crystal, space group, case, lab value, method, remark, εs
trirutile CoTa2O6, -, -, static permittivity = 29 (microwave dielectric measurement), "r2SCAN+rVV10, with HSE06's ε∞", -, 30.1
FeSeO4, Cmcm, -, -, r2SCAN+U and HSE06, -, 7.5
Hf1 O8 Zr3, P-1, -, -, r²SCAN, -, 19.4
beryllonite (NaBePO4), P21/c, -, -, HSEsol, -, 6.5
Mg3 Se1 Te2, Cc, -, -, HSEsol, -, 7.2
Y2ZrO5, C2/c, -, -, r²SCAN, -, 43.4
TiNbO4, I41md, -, -, PBEsol+U, -, 115.0
Cs1 F3 Li1 Na1, I4mm, -, -, r²SCAN, -, 27.8
Ba2 Ca1 S4 Sr1, P2/m, -, -, PBEsol, -, 13.8
Ba1 Ca1 O9 P2 V1, P21/c, -, -, r2SCAN+U and HSE06, -, 10.2
BaSr5O6, C2/m, -, -, r²SCAN, -, 21.0
Lu1 O6 V2, P-1, -, -, r2SCAN+U and HSE06, -, 17.5
BaHfGe2O7, C2, -, -, r²SCAN, -, 13.2
langasite-type Sr3Fe3TaSi2O14, -, -, -, r2SCAN+U and HSE06, -, 20.0
gamma-Ge3N4, Fd-3m, -, Ge3N4 (phase not stated): static permittivity = 6.5 (film), r²SCAN, -, 14.8
RbAlBiH, R3m, -, -, PBEsol, doubtful, 13.3
P6 Pt4 Sr1, C2/c, -, -, r²SCAN, -, 19.8
As1 In2 S3 Sc1, Cm, -, -, r²SCAN, -, 10.0
Er1 Li1 O12 P4, C2/c, -, -, r²SCAN, -, 6.3
rock-salt CsF, Fm-3m, -, "static permittivity = 8.08 (NaCl structure, 300 K, 500 Hz to 20 MHz)", HSE06+D3, -, 8.2
Mo1 N3 Y1, C2/c, -, -, r²SCAN, -, 17.5
Ag2 B1 Ga1 Se4, I-4, -, -, r²SCAN, -, 10.7
Bi2 Ge2 O7, C2/m, -, -, r²SCAN, -, 20.3
F6 Si1 Tl2, Fm-3m, -, -, r²SCAN, -, 12.2
CaTa2O6, Pnma, -, "CaTa2O6 (phase not stated): static permittivity = 21.2 (ceramic, microwave frequency)", r2SCAN+D3, -, 37.8
Na1 O2 Tl1, R-3m, -, -, r²SCAN, -, 13.4
Be1 Se3 Zn2, P3m1, at 1 GPa, -, PBEsol+U+D3(BJ)-ATM, -, 8.9
Ni1 O10 P2 Ti2, P21/c, -, -, r2SCAN+U and HSE06, -, 11.1
Cs1 F6 La1 Pb1, I4mm, -, -, PBE0, -, 12.1
La4 O7 S3 Si2, I41/amd, -, -, r²SCAN, -, 18.0
As6 Ba1 O24 Zr4, R-3, -, -, r²SCAN, -, 12.3
H1 Na2 P1 S4, P1, -, -, r²SCAN, -, 6.5